First-principles data

Crystal & Symmetry & Case & Functional & Result & experiment \\
\hline
cubic V-Co compound VCo$_{3}$ & Pm$\bar{3}$m, cubic & - & PBEsol+DMFT & electronic heat capacity coefficient γ 11.380 mJ/(mol K²) & - \\
Na3InU3Se8 & R-3m & - & r²SCAN+rVV10 & cohesive energy 4.44 eV/atom; states at Fermi level 0.26 per eV per atom; unenhanced Sommerfeld coefficient 9.2 mJ/(mol K²); density 6.22 g/cm³; formation energy with spin-orbit coupling -1.384 eV/atom & - \\
rhombohedral CsZn2(BO3)Cl2 & R32, No. 155 & - & DFT-r2SCAN & vibrational entropy (50 K) 48.6 J/(mol K); vibrational entropy (100 K) 108.9 J/(mol K); vibrational entropy (200 K) 199.8 J/(mol K); vibrational entropy (298 K) 264.6 J/(mol K); vibrational entropy (600 K) 397.8 J/(mol K); vibrational entropy (1000 K) 505.8 J/(mol K) & - \\
IrSe2F & C2/m & - & DFT-r2SCAN & isochoric heat capacity (50 K) 22.0 J/(mol K); isochoric heat capacity (100 K) 53.6 J/(mol K); isochoric heat capacity (200 K) 82.0 J/(mol K); isochoric heat capacity (298 K) 90.8 J/(mol K); isochoric heat capacity (600 K) 97.6 J/(mol K); isochoric heat capacity (1000 K) 98.8 J/(mol K) & - \\
tetragonal YGeSe & P4/nmm, tetragonal & - & DFT-r2SCAN & energy above hull 109 meV/atom; cohesive energy 4.87 eV/atom; states at Fermi level 0.30 per eV per atom; unenhanced Sommerfeld coefficient 2.10 mJ/(mol K²); density 5.90 g/cm³ & - \\
triclinic silver gold fluoride AgAu$_{2}$F$_{12}$ & P$\bar{1}$, triclinic & - & r²SCAN+rVV10 & isochoric heat capacity (50 K) 84 J/(mol K); isochoric heat capacity (100 K) 165 J/(mol K); isochoric heat capacity (200 K) 260 J/(mol K); isochoric heat capacity (298 K) 306 J/(mol K); isochoric heat capacity (600 K) 352 J/(mol K); isochoric heat capacity (1000 K) 366 J/(mol K) & - \\
hexagonal FeS (iron(II) sulfide) & P6$_{3}$/mmc, hexagonal & - & PBEsol+DMFT & electronic heat capacity coefficient γ 8.014 mJ/(mol K²) & FeS (P4/nmm): Sommerfeld coefficient = 5.1 mJ/(mol K²) (at a low temperature, from the heat capacity, on a single crystal) \\
orthorhombic Pd-Au-Al compound Pd$_{4}$AuAl & Cmmm, orthorhombic & - & DFT-r2SCAN & energy above hull 53 meV/atom; cohesive energy 4.32 eV/atom; states at Fermi level 0.35 per eV per atom; unenhanced Sommerfeld coefficient 4.86 mJ/(mol K²); density 11.92 g/cm³; formation energy with spin-orbit coupling -0.424 eV/atom & - \\
orthorhombic Fe-Rh-Pt compound Fe$_{5}$Rh$_{6}$Pt & Cmmm, orthorhombic & - & DFT-r2SCAN & energy above hull 37 meV/atom; cohesive energy 5.32 eV/atom; states at Fermi level 0.50 per eV per atom; unenhanced Sommerfeld coefficient 14.0 mJ/(mol K²); density 11.03 g/cm³; formation energy with spin-orbit coupling -0.184 eV/atom & - \\
orthorhombic hafnium platinum silicide HfPtSi & Pnma, orthorhombic & - & DFT-r2SCAN & lowest optical phonon at the zone centre (negative if imaginary) 74.47 cm⁻¹; mean linear thermal expansion coefficient at 300 K 7.802 10⁻⁶/K; mean Grüneisen parameter at 300 K 2.066; heat capacity at constant pressure at 300 K 69.06 J/(mol K); entropy at 298.15 K 94.65 J/(mol K) & - \\
cubic In$_{4}$C$_{4}$PH$_{12}$ClF$_{12}$ & F$\bar{4}$3m, cubic & - & r²SCAN, harmonic, at constant volume & harmonic heat capacity at 298 K by r2SCAN 517 J/(mol K) & - \\
tetragonal La$_{2}$RhIrB$_{2}$N$_{2}$ & P$\bar{4}$m2, tetragonal & - & DFT-r2SCAN & energy above hull 0.0 meV/atom; cohesive energy 6.55 eV/atom; states at Fermi level 0.19 per eV per atom; unenhanced Sommerfeld coefficient 3.52 mJ/(mol K²); density 9.14 g/cm³; formation energy with spin-orbit coupling -1.244 eV/atom & - \\
tetragonal chromium aluminum scandium nitride CrAl$_{2}$ScN & P4/mmm, tetragonal & - & PBEsol+DMFT & electronic heat capacity coefficient γ 20.830 mJ/(mol K²) & - \\
monoclinic Fe-Co-Al compound Fe$_{2}$Co$_{2}$Al$_{7}$ & C2/m, monoclinic & (010) slab, thickness t = 11.1 Å & PBEsol+DMFT & electronic heat capacity coefficient γ 46.03 mJ/(mol K²) & - \\
Y3Pd4 & R-3 & - & DFT-r2SCAN & energy above hull 0.0 meV/atom; cohesive energy 5.04 eV/atom; states at Fermi level 0.39 per eV per atom; unenhanced Sommerfeld coefficient 6.37 mJ/(mol K²); density 7.98 g/cm³ & - \\
Rb2LiCoH6 & P-3m1 & - & DFT-r2SCAN & vibrational entropy (50 K) 29 J/(mol K); vibrational entropy (100 K) 68 J/(mol K); vibrational entropy (200 K) 126 J/(mol K); vibrational entropy (298 K) 170 J/(mol K); vibrational entropy (600 K) 280 J/(mol K); vibrational entropy (1000 K) 385 J/(mol K) & - \\